{"formula": "La11V4O26", "sg": "P-1", "xc": "HSE06", "calculated Eg^dir [eV]": 0.17}
{"formula": "Al2CaBa2Sb4", "sg": "C2/m, No. 12", "xc": "HSE06", "calculated Eg^dir [eV]": 0.38, "calculated E_gap with SO coupling [eV]": 0.32, "calculated min. direct gap (incl. SOC) [eV]": 0.33}
{"formula": "SrAu2GeSe4", "sg": "I222", "xc": "HSE06", "calculated Eg^dir [eV]": 1.14, "calculated E_gap with SO coupling [eV]": 1.11, "calculated min. direct gap (incl. SOC) [eV]": 1.11}
{"formula": "Mg5CdS6", "sg": "C2/m", "xc": "HSE06", "calculated Eg^dir [eV]": 3.08, "calculated E_gap with SO coupling [eV]": 3.06}
{"formula": "ZnMgTeSe", "sg": "R3m, No. 160", "xc": "HSE06", "calculated Eg^dir [eV]": 2.48}
{"formula": "K4Fe12O21H2", "sg": "C2/m, No. 12", "xc": "r2SCAN+U", "calculated Eg^dir [eV]": 2.11}
{"formula": "In2Cu2SiS6", "sg": "Cc, No. 9", "xc": "HSE06", "calculated Eg^dir [eV]": 1.81, "calculated E_gap with SO coupling [eV]": 1.80, "ρ_calc [g/cm3]": 4.11, "formation energy ΔEcp relative to the most competing phases [meV/atom]": 46, "expt.": "In2Cu2SiS6 (monoclinic): density 4.2342 g/cm³ (X-ray density)"}
{"formula": "AcOF", "sg": "R-3m, No. 166", "xc": "HSE06", "calculated Eg^dir [eV]": 5.87, "calculated E_gap with SO coupling [eV]": 5.27, "calculated min. direct gap (incl. SOC) [eV]": 5.81}
{"formula": "HP-Bi2O3", "xc": "r2SCAN", "calculated Eg^dir [eV]": 2.11, "calculated E_gap with SO coupling [eV]": 1.99, "expt.": "Bi2O3 (monoclinic alpha (JCPDS 71-2274), P21/c): band gap 2.79 eV (powder, UV-vis diffuse reflectance); Bi2O3 (β, tetragonal, P-421c): band gap 2.58 eV"}
{"formula": "CdBO3H", "sg": "P21/c, No. 14", "xc": "r2SCAN", "calculated Eg^dir [eV]": 3.52}
{"formula": "BaYAgSe3", "sg": "Cmcm", "xc": "HSE06", "calculated Eg^dir [eV]": 2.38, "calculated E_gap with SO coupling [eV]": 1.97}
{"formula": "RhBiTe", "sg": "P213, No. 198", "xc": "HSE06", "calculated Eg^dir [eV]": 0.62}